Calculated properties

At the r2SCAN meta-GGA level, a (10-14)-oriented Mg2O6PbZr surface [R3, No. 146] shows an E_surf of 1.13 J m-2.
At the r2SCAN+rVV10 level, ZrSe2S [P21/m] shows a calculated VBM–CBM gap of 0.79 eV.
According to r2SCAN with HSE06 band edges, a substitutional Mn impurity at the Zn site in AsGePZn [Cc, No. 9] (remark: further charges may be stable) has a number of unpaired electrons per defect of charge 0 of 5.
At the LC-ωPBE level, Cs2Pt [Fm-3m, No. 225] shows a calculated VBM–CBM gap of 5.96 eV.
According to GW (G0W0 from r2SCAN), ordered Si0.75Ge0.25O2 [Pmmm, No. 47] has a calculated VBM–CBM gap of 7.20 eV.
According to G0W0+BSE, CS2 [P42/mnm, No. 136] (at 2 gigapascals) has an electron–hole binding energy of the lowest direct excitonic state of 1.603 eV, a lowest bright exciton energy of 3.449 eV and a refractive index at 589 nm including excitonic effects of 2.062.
At the r2SCAN+rVV10 level, C2H8Cl6CuNZr [P21/c] shows an electron occupation of the 2p subshell per nitrogen atom of 3.1, a DOS-weighted average of E − E_VBM over occupied N 2p states of -8.00 eV, an electron occupation of the 1s subshell per hydrogen atom of 0.5, a DOS-weighted average of E − E_VBM over occupied H 1s states of -5.75 eV, an electron occupation of the 3d subshell per copper atom of 9.7 and a DOS-weighted average of E − E_VBM over occupied Cu 3d states of -0.70 eV.
According to r2SCAN meta-GGA, Au5Sr4Zn2 [P2/m, No. 10] has an interband contribution to ε_2 at 0.5 eV of 65, an interband contribution to ε_2 at 0.75 eV of 40, an interband contribution to ε_2 at 1 eV of 29, an interband contribution to ε_2 at 1.25 eV of 22, an interband contribution to ε_2 at 1.5 eV of 15 and an interband contribution to ε_2 at 2 eV of 9.6.
At the r2SCAN+rVV10 level, ordered SrTe0.5S0.5 [P63/mmc, No. 194] shows an electron occupation of the 5s subshell per tellurium atom of 1.8, a DOS-weighted average of E − E_VBM over occupied Te 5s states of -9.75 eV, an electron occupation of the 5p subshell per tellurium atom of 5.4, a DOS-weighted average of E − E_VBM over occupied Te 5p states of -1.31 eV, an electron occupation of the 3p subshell per sulfur atom of 5.4 and a DOS-weighted average of E − E_VBM over occupied S 3p states of -2.28 eV.
According to r2SCAN meta-GGA, MgPt3 [Pm-3m, No. 221] has an enthalpy of formation of -0.62 eV atom⁻¹. In the lab, it shows a formation enthalpy of -178 kJ/mol (powder, 298 K, solution calorimetry in tin).
At the r2SCAN+U level, CrSiF6 [P-1] shows a volume of 11.7 Å³ per atom.
According to r2SCAN meta-GGA, BN2Zr4 [R-3m, No. 166] has an enthalpy of formation of -1.35 eV atom⁻¹.
According to r2SCAN+rVV10, CHf2In MAX phase [P63/mmc, No. 194] has a shear modulus of 105 GPa and a Young modulus of 252 GPa.
At the r2SCAN meta-GGA level, Gd2OSe2 [Pnma, No. 62] (remark: without LO-TO splitting) shows a highest Γ-point phonon frequency of 481 1/cm.
At the r2SCAN with HSE06 band edges level, a substitutional N impurity at the S site in Cd5OS4 [I-4m2, No. 119] (Wyckoff position 4f (0, 0.5, 0.66), growth conditions most favorable for the defect) shows a defect formation enthalpy with the Fermi energy at midgap of 3.24 eV.
At the r2SCAN+rVV10 level, AgIn5Te8 [P-42m, No. 111] (at 600 kelvin) shows a 100 × F_cubic/F_harmonic at classical thermal displacements of 30, a 4ph percentage of the scattering rate of heat-carrying modes of 27 and a 100 × κ_C/(κ_P + κ_C) of 14.
At the HSEsol level, Cs2O12TeW3 [P63, No. 173] shows an ε_∞ of 3.92.
At the r2SCAN meta-GGA level, a (100)-oriented Co5Ni2Rh surface [Pmmn, No. 59] (10.1 Å slab) shows a vacuum work function of 4.90 eV.
According to r2SCAN+rVV10, a neutral Ti vacancy in ZrTiSe4 [P2/m] (Ti-rich) has an E_f (unrelaxed) of 7.09 eV and a net moment change of 0.0 μB.
At the r2SCAN+rVV10 level, C10H15N3O5 [P21, No. 4] shows an electron band mass of 13.00 m_0.
At the r2SCAN with HSE06 band edges level, a missing Cu atom in CuS2Y [Pnma, No. 62] (growth conditions most conducive to defect formation) shows a defect formation enthalpy with the Fermi energy at midgap of -0.12 eV.
According to r2SCAN+rVV10, C20H22B2N2O14 [P-1, No. 2] has a hole effective mass along [100] of 1.1 m_0.
According to r2SCAN meta-GGA, La2MgAu3Ge4 [P-4m2] has a density of states at the Fermi level with spin-orbit coupling of 0.37 per eV per atom.
According to HSE06 hybrid DFT, In2La3Zn [P4/mmm, No. 123] has a volume of 29.6 Å³ per atom.